DFT results

Q: What does HSEsol give for Pb5S3SeTe (R3m, #160)?
A: The computed band gap is 0.66 eV.

Task: estimate the r²SCAN result for MnNb4N5 (Cmcm, #63).
Answer: volume 10.6 Å³/atom

Q: What does GGA-PBE give for TaSe2 (tantalum diselenide) (P6_3/mmc, #194)?
A: The volume is 24.9 Å³/atom.
Experiment gives it a volume of 21.58 Å³/atom (diffraction).

Task: estimate the r²SCAN result for CuO (cupric oxide) (P4_2/m, #84).
Answer: largest atomic moment 0.62 μB and size of the spin polarisation at Fermi level 8 %
In experiments on CuO (C2/c), the ordered moment is 0.65 μB (for Cu).

Task: estimate the r2SCAN+U+rVV10 result for W2Cl7 (P4_2/mmc, #131).
Answer: density 4.17 g/cm³

Task: estimate the r2SCAN+rVV10 result for ZnTe (zinc telluride).
Answer: formation energy -0.53 eV/atom
Experiment gives it a formation enthalpy of -120.5 kJ/mol (zincblende, 298 K).

Q: What does r2SCAN+rVV10 give for Cu3Mn2O6 (P-1, #2)?
A: The volume is 9.8 Å³/atom.

Q: What does anisotropic Eliashberg theory in r2SCAN give for LuRh2 Laves phase?
A: The superconducting temperature by anisotropic Eliashberg theory in r2SCAN is 0.0 K.
When LuRh2 (Fd-3m) is measured, the superconducting temperature is 1.3 K (Laves).

Q: What does HSE give for MgZrN2 (I41/amd)?
A: The magnetic moment is 0.00 μB/atom.

Task: estimate the r²SCAN result for NaLiBr2 (Pmn2_1, #31).
Answer: formation energy -1.73 eV/atom

Q: What does r2SCAN+U give for AgFe2F3 (C2, #5)?
A: The computed least direct gap is 2.50 eV.

Q: What does GGA-PBEsol give for TlYS2 (R-3m, #166)?
A: The density is 5.925 g/cm³, the mean distance to the nearest neighbour is 2.839 Å, the lattice constant a is 3.961 Å, the lattice constant c is 22.11 Å and the mean distance from the Tl site to its 6 nearest neighbours is 3.173 Å.
In the lab, it shows a = 4.04, c = 22.47 Å (alpha-NaFeO2 type).